Experimentally, Nb3Ir (Pm-3n) has a volume of 16.92 Å³/atom (diffraction). We ran LDA on Nb3Ir (Pm-3n) and found that its mean atomic volume is 16.4 Å³/atom.
When ordered Cd0.25Hg0.75O (Pm) (ε_biax = +1% in the (010) plane) is calculated with rVV10, the computed band gap E_g is 0.39 eV.
We ran r²SCAN on Mg3IrO6 (R-3) and found that its ∂E_g/∂p is -2.4 meV/GPa, its computed band gap volume deformation potential is 0.34 eV, its computed logarithmic volume derivative of the minimum direct bandgap is 0.18 eV, its d(log moment)/d(log volume) is 0.14 and its bulk modulus is 144 GPa.
We ran r²SCAN on Gd3Mg3Hg2Zn (P-62m) and found that its Mg quadrupolar coupling constant C_Q (absolute value) is 2.22 MHz, its highest-frequency Mg NQR line is 0.616 MHz, its zinc electric field gradient (V_zz) is 1.79 ×10²¹ V/m², its asymmetry parameter η of the Zn EFG tensor is 0.52, its Zn quadrupolar coupling constant C_Q (absolute value) is 5.28 MHz and its highest-frequency Zn NQR line is 1.51 MHz.
When Mo2B (P-31m) is calculated with LDA, the near-Fermi-level density of states (DOS, window half-width ≈ 0.2 eV) is 0.539 states/eV per atom.
We ran r²SCAN on LaYPd2As2 (P-3m1) (remark: metallic, and in good metals electrons carry most of the heat) and found that its K/μ is 2.46, its longitudinal wave velocity is 4.57 km/s, its shear sound velocity is 2.35 km/s, its mean sound velocity v_m is 2.63 km/s, its Debye temperature is 283 K and its minimum lattice thermal conductivity is 0.67 W/(m K).
When AgBi2SbTe4 (P2/m) is calculated with r2SCAN+rVV10, the E_f is -0.09 eV per atom.
We ran r2SCAN+rVV10 on a film of cubic SrMg (111) on hexagonal Ta3AlC2 (0001) and found that its work of interfacial separation is 2.48 J/m^2, its shortest interatomic distance across the interface is 2.94 Å and its Φ(SrMg) − Φ(Ta3AlC2) is -2.11 eV.